compound; symmetry; system; method; formation energy per atom [eV/atom]; measured
PdO2; Pnnm, #58; no spin; r2SCAN; -0.45; -
Ca3PdBr4; P-3m1; -; optB86b-vdW; -1.67; -
RbAlTi2O6; Immm, #71; -; r²SCAN+rVV10; -3.18; -
2H-MoSe2; P6_3/mmc, #194; -; rev-vdW-DF2; -0.68; formation enthalpy -234.2 kJ/mol (powder, 298.15 K, fluorine-combustion calorimetry)